Task: estimate the r2SCAN+U result for CaCrO2 (P4/mmm).
Answer: density 4.25 g/cm³

Task: estimate the PBE0@PBE result for rock-salt MgS (Fm-3m).
Answer: computed band gap 4.53 eV

Task: estimate the DFT (PBEsol) result for ordered Zr₀.₅Hf₀.₅C (P6̄m2).
Answer: density 8.247 g/cm³, mean distance to the nearest neighbour 2.216 Å, lattice constant a 3.838 Å, lattice constant c 4.636 Å and mean distance from the Hf site to its 4 nearest neighbours 2.241 Å

Experimentally, C (cubic, Fd-3m) at ambient pressure has a transverse speed of sound of 12.304 km/s (0 K). Experimentally, C (diamond, Fd-3m) at ambient pressure has a Poisson's ratio of 0.07 (indenter), a longitudinal speed of sound of 18 km/s (293 K) and a Debye temperature of 1860 K (approximate value).
Q: What does DFT (PBE) give for diamond (C) (3 GPa)?
A: The Poisson's ratio (Hill average) is 0.075, the longitudinal speed of sound in a polycrystal is 18.02 km/s, the transverse speed of sound in a polycrystal is 12.21 km/s and the elastic Debye temperature is 2227 K.

Measurements on Cs3BAs2 (monoclinic) find a band gap of 1.8 eV (single crystal).
Task: estimate the hybrid DFT (HSE06) result for Cs₃BAs₂ (C2/c).
Answer: computed band gap 2.29 eV

Q: What does r2SCAN+rVV10 give for Y₂CI₂ (R3̄m)?
A: The formation energy is -1.21 eV/atom.

Task: estimate the LDA (VWN) result for TiKS₂ (P3̄m1).
Answer: computed band gap 0.00 eV

Q: What does DFT (r2SCAN) give for Ga₂Fe₃Ag₅S₁₀ (Pm)?
A: The density is 4.60 g/cm³, the energy above competing phases is 27 meV/atom and the cohesive energy is 3.67 eV/atom.

Q: What does DFT-LDA give for Mo₃Ni₂O₈ (P6₃mc) (compare: mixture)?
A: The volume in LDA is 10.22 Å³ per atom, the formation energy in LDA is -1.823 eV per atom and the largest moment on an atom in LDA is 1.25 μB.

Task: estimate the r2SCAN, from the optical spectrum result for OsSrO₃ (Pm3̄m).
Answer: plasma energy of the free electrons 3.12 eV

Q: What does hybrid DFT (HSE06) give for BiTlRb₂F₆ (R3)?
A: The computed band gap is 5.03 eV.

Experimentally, V2O3 (C2/c) has an ordered moment of 1.2 μB (for V, neutron diffraction).
Task: estimate the r2SCAN+U+rVV10 result for V2O3 (C2/c).
Answer: largest atomic moment 1.47 μB, magnetisation 0.00 T and lead of parallel spins over the best other order -6 meV per magnetic atom

Task: estimate the r2SCAN+rVV10 result for CuCl3 (R-3).
Answer: density 3.27 g/cm³, energy above competing phases 56 meV/atom and cohesive energy 2.61 eV/atom

Task: estimate the DFT (PBEsol) result for YAuPb (F-43m).
Answer: Poisson's ratio (Hill average) 0.298, longitudinal speed of sound in a polycrystal 3.514 km/s, transverse speed of sound in a polycrystal 1.884 km/s and elastic Debye temperature 212.9 K

Q: What does DFT (r2SCAN) give for MnCuBi₂O₆ (P1)?
A: The largest atomic moment is 2.43 μB and the magnetisation is 0.19 T.

Q: What does r2SCAN+U give for AlCoCl₅ (C2/c)?
A: The density is 2.45 g/cm³ and the energy above competing phases is 44 meV/atom.